Simulation summary

Calculations on CdTe (-1% biaxial strain parallel to (001)) with LAK yield a strain energy per atom of 1.054 meV per atom and an average in-plane stress (σ_xx + σ_yy)/2 (tensile > 0) of -0.432 GPa.
Calculations on LuIn₄P₅S₂₀ (space group #5) with r2SCAN+rVV10 yield a lowest principal piezoelectric d coefficient (E ∥ polar axis) of -9.2 pC/N, a largest squared coupling factor of the thickness-shear mode of 5.0 %, a largest transverse piezoelectric stress coefficient e31,f of a film clamped in plane of 0.50 C/m2 and a highest thin-film figure of merit for energy harvesting (e31,f²/ε) of 2.6 GPa.
Calculations on cubic CsCdCl₃ (at 1 GPa) with r2SCAN yield a unit-cell edge length a of 5.214 Å, a volumetric mass density of 4.119 g/cm3, a mean nearest-neighbour distance of 2.823 Å, a shortest Cl–neighbor distance in the first coordination shell of 2.607 Å, a longest Cl–X distance (X = first-shell neighbor) of 2.607 Å and a volumetric change of -2.560 %. When CsCdCl3 (P63/mmc) at ambient pressure is measured, the density is 3.96 g/cm³ (single crystal, measured density). When CsCdCl3 (Pm-3m) at ambient pressure is measured, a = 5.2 Å (diffraction).
With r2SCAN+U fit to orders, we obtain for NiSO₄ (space group #63) a magnon bandwidth from energy mapping of 14 meV, a θ_CW (fit to energies of magnetic configurations) of -41 K, a magnon speed from a fit to the energies of magnetic configurations of 5.8 km/s and a mean-field Néel temperature T_N from energy mapping of 35 K. Measurements on NiSO4 (Cmcm) find a Curie-Weiss temperature of -82 K (orthorhombic).